DFT results

With optPBE-vdW, we obtain for WSeTe (C2/m) an average volume per atom of 25.1 Å³/atom.

Calculations on IrCu2Ba2O6 (C2/m) with r2SCAN+U yield an average volume per atom of 14.2 Å³/atom.

Calculations on Cs2RbTeH (P4/mmm) with MACE-MPA-0 (machine-learned potential) yield an average volume per atom of 39.7 Å³/atom.

With r2SCAN+rVV10, we obtain for Si3Te2S (P-3m1) an average volume per atom of 21.6 Å³/atom.

Calculations on Ru3Pt3Ga (P63/m) with r2SCAN yield an average volume per atom of 14.4 Å³/atom.

Calculations on MnCs2SiS4 (Fddd) with r2SCAN+rVV10 yield an average volume per atom of 30.0 Å³/atom.

With PBEsol, we obtain for GaPd2Zr (P63/mmc) an average volume per atom of 16.7 Å³/atom.

Calculations on NiMgLa (Pmma) with r2SCAN yield an average volume per atom of 22.6 Å³/atom.

With r2SCAN, we obtain for IrOs3U2 (P63/mmc) an average volume per atom of 17.8 Å³/atom.

Calculations on Zn2Ag2Cl7 (C2/m) with r2SCAN+rVV10 yield an average volume per atom of 25.8 Å³/atom.

Calculations on Ba2CuNiGe6 (Amm2) with MACE-MPA-0 (machine-learned potential) yield an average volume per atom of 21.5 Å³/atom.

Calculations on HgZnCd2Te4 (Pm) with PBEsol yield an average volume per atom of 32.6 Å³/atom.

Calculations on Ir2CrGe (Fm-3m) with WC yield an average volume per atom of 13.9 Å³/atom.

Calculations on AuCd-type PtMo with HSEsol yield an average volume per atom of 14.6 Å³/atom.

Calculations on MgCdSi2As4 (I-4) with r2SCAN yield an average volume per atom of 23.7 Å³/atom.

With PBEsol, we obtain for Ga2Co (Cmcm) an average volume per atom of 13.3 Å³/atom.

Calculations on AlAu6Y (C2/m) with r2SCAN yield an average volume per atom of 18.3 Å³/atom.

Calculations on In3Sb (Pmmm) with r2SCAN+rVV10 yield an average volume per atom of 26.6 Å³/atom.

Calculations on BiIn3Pt12 (P4/mmm) with r2SCAN yield an average volume per atom of 16.5 Å³/atom.

With GFN1-xTB (tight binding), we obtain for Al4P2AsSb (Pmm2) an average volume per atom of 22.2 Å³/atom.

Calculations on AgCu2 (P63/mmc) with PBEsol yield an average volume per atom of 13.5 Å³/atom.

Calculations on Zr5NbC5 (C2/m) (-0.75% uniaxial strain along [001]) with r2SCAN yield an average volume per atom of 13.8 Å³/atom.

With r2SCAN, we obtain for Nb5TaC6 (P-6) an average volume per atom of 12.2 Å³/atom.

Calculations on palladium monotelluride (PdTe) (R-3m) with r2SCAN+rVV10 yield an average volume per atom of 22.6 Å³/atom. When PdTe (P63/mmc) is measured, the volume is 21.17 Å³/atom (diffraction).

Calculations on Ni2O(SO4) (I41/amd) with r2SCAN+U yield an average volume per atom of 10.9 Å³/atom.

With r2SCAN, we obtain for Zn2FeHf (R3m) an average volume per atom of 15.1 Å³/atom.

With PET-OMat-S (machine-learned potential), we obtain for IrRuMo3Nb3 (Pmm2) an average volume per atom of 16.4 Å³/atom.

Calculations on LuInO3 (Ibca) with r2SCAN+rVV10 yield an average volume per atom of 13.4 Å³/atom.

With r2SCAN, we obtain for Co3Ga (P63/mmc) an average volume per atom of 11.4 Å³/atom.

Calculations on K2TeCl4I2 (I4/m) with PBEsol yield an average volume per atom of 33.7 Å³/atom.

With r2SCAN, we obtain for Ge3C (R3m) (ε_[11-20] = -0.75%, uniaxial) an average volume per atom of 17.1 Å³/atom.

Calculations on TiBaSeS2 (P4/mmm) with r2SCAN yield an average volume per atom of 23.6 Å³/atom.